Simulation summary

When Y2PdAs2 (space group P63mc, no. 186) is calculated with DFT (r2SCAN), the 4d orbital population per Y atom (occupied states) is 1.9, the 4d orbital population per Pd atom (occupied states) is 9.3, the occupied Pd 4d band center relative to the Fermi level is -3.71 eV, the 4s orbital population per As atom (occupied states) is 1.5, the occupied As 4s band center relative to the Fermi level is -11.37 eV and the 4p orbital population per As atom (occupied states) is 4.0.
When Sr2CoGe2 (space group C2/m, no. 12) is calculated with DFT (r2SCAN), the 3d orbital population per Co atom (occupied states) is 7.8, the occupied Co 3d band center relative to the Fermi level is -2.21 eV, the 4s orbital population per Ge atom (occupied states) is 1.7, the occupied Ge 4s band center relative to the Fermi level is -8.23 eV, the 4p orbital population per Ge atom (occupied states) is 3.6 and the occupied Ge 4p band center relative to the Fermi level is -2.01 eV.
When Sc2CrInC (space group P4/mmm) is calculated with DFT (r2SCAN), the mean imaginary dielectric constant ε₂ due to interband transitions at wavelengths of 800 to 2500 nm is 15.
We ran DFT (r2SCAN) on MoNi9Sn2 (space group P4/mmm) and found that its ρλ product along the least favorable axis is 21.3 ×10⁻¹⁶ Ω m² and its current spin polarization is 31 %.
When Li on Mg's site in MgCd3Te4 (space group Amm2) (in the growth that favours it most) is calculated with r2SCAN+rVV10 with HSE06 band edges, the ΔE_f(q = +1) with the Fermi energy at the VBM is 1.31 eV, the ΔE_f(q = 0) with the Fermi energy at the VBM is 1.09 eV and the ΔE_f(q = -1) with the Fermi energy at the VBM is 1.16 eV.
We ran AK13 on Ba4SrO5 (space group I4/m, no. 87) (+2.25% shear, axes [110] and [001]) and found that its theoretical E_g is 3.67 eV.
We ran r2SCAN+rVV10 on C14H4N2O8Pb2 (space group C2/c) and found that its E(VB) − E(VB−1) is 0.00 eV.
When tetragonal zirconia is calculated with rigid-ion Morse (force field) (remark: doubtful), the V/N is 11.0 Å³ per atom. As measured, ZrO2 (P42/nmc) has a volume of 11.16 Å³/atom (diffraction).
We ran DFT (r2SCAN) on Zr3WN4 (space group Pm-3m, no. 221) and found that its density is 9.25 g/cc, its E_coh is 6.91 eV/atom and its total DOS at the Fermi energy is 0.43 per eV per atom.
We ran r2SCAN+rVV10 on BaPdBi3 (space group Pmn21) and found that its unscreened Drude plasma energy is 3.55 eV, its minimum unscreened plasma energy over polarizations is 3.35 eV, its energy of the lowest-lying plasmon is 10.21 eV, its plasmonic quality factor −ε_1/ε_2 at 633 nm is 0.16, its solar-weighted absorptance of an optically thick sample is 41 % and its visible transmittance T_vis at a film thickness of 10 nm is 27 %.
When BiScIn2O6 (space group R3, no. 146) is calculated with DFT (r2SCAN), the absolute value of eQV_zz/h at the scandium nucleus is 7.60 MHz and the highest-frequency Sc NQR line is 1.63 MHz.
When Li3PaI2Cl6 (space group C2/m, no. 12) is calculated with r2SCAN shifted to the HSE06 gap+SOC, the long-wavelength index of refraction is 1.93, the ε_∞ is 3.73, the RI at 589 nm is 2.10, the birefringence in the long-wavelength limit is 0.031, the optical birefringence at 589 nm is 0.118 and the direct absorption onset at α = 1 μm⁻¹ is 1.87 eV.
When Hf2SnS3Se3 (space group P3m1) is calculated with r2SCAN+rVV10, the V/N is 23.9 Å³ per atom.
When Ba5Sr2Ta3O15 (space group I4, no. 79) is calculated with DFT (r2SCAN), the ⟨V_Bader⟩(Ba) is 23.1 Å^3, the ⟨V_Bader⟩(Sr) is 15.7 Å^3, the ⟨V_Bader⟩(Ta) is 9.2 Å^3 and the ⟨V_Bader⟩(O) is 14.4 Å^3.
We ran GW (G0W0 from r2SCAN) on wurtz-stannite Ag2CdGeS4 and found that its quasiparticle renormalization factor Z at the VBM is 0.76 and its CBM quasiparticle weight Z is 0.79.
We ran DFT (r2SCAN) on SrCuInP2 (space group C2/m, no. 12) and found that its electron effective mass m_n* (density of states) is 0.52 m_0, its 300 K effective density of conduction-band states N_C is 9.5e+18 cm⁻³, its energy separation between the two lowest conduction bands is 0.17 eV, its effective hole mass is 0.32 m_0, its hole DOS effective mass is 0.90 m_0 and its effective density of states for holes at T = 300 K is 2.1e+19 cm⁻³.
When MgNiF5 (space group P21/c, no. 14) (T = 300 K) is calculated with r2SCAN+U, the cubic anharmonic force as a percentage of the harmonic force at classical thermal displacements is 18, the four-phonon percentage of the total scattering rate of heat-carrying phonons is 10 and the percent of lattice heat conduction due to interband phonon tunneling is 20.
We ran DFT (r2SCAN) on SrAgIn11 (space group C2/m, no. 12) and found that its reflectance at 450 nm is 83 %, its reflectance at 550 nm is 82 %, its reflectance at 633 nm is 82 % and its reflectance at 650 nm is 82 %.
We ran DFT (r2SCAN) on Na2MoO3(SeO3) (space group P213, no. 198) (remark: without LO-TO splitting) and found that its highest Γ-point phonon frequency is 919 1/cm.
We ran DFT (r2SCAN) on Cu2NiSiO4 (space group P2/m, no. 10) and found that its V/N is 10.0 Å³ per atom.
We ran BEEF-vdW on InGa3P3Sb (space group Pm, no. 6) and found that its wavenumber of the lowest-lying optical phonon at the Brillouin zone centre (negative if imaginary) is 46.31 1/cm.
When RbPbBi (space group P63mc, no. 186) (keeping the RbSnBi lattice) is calculated with N12, the bulk elastic modulus is 20 GPa.
We ran r2SCAN+rVV10 on RbAsSe3 (space group P21, no. 4) and found that its theoretical direct gap E_g^dir is 1.47 eV.
We ran r2SCAN+U on perovskite manganese metastannate (space group Pnma, no. 62) and found that its ∂E_g/∂p is 20.4 meV/GPa, its theoretical ∂E_g/∂(ln V) is -3.70 eV, its theoretical volume deformation potential of the minimum direct band gap is -4.67 eV, its d ln μ/d ln V of the magnetic moment μ is 0.08 and its bulk modulus (K) is 181 GPa. Experiment gives MnSnO3 (Pnma) a bulk modulus of 196 GPa (perovskite structure, powder, isothermal, zero-pressure value from 7-20 GPa data, derivative assumed 4, static compression).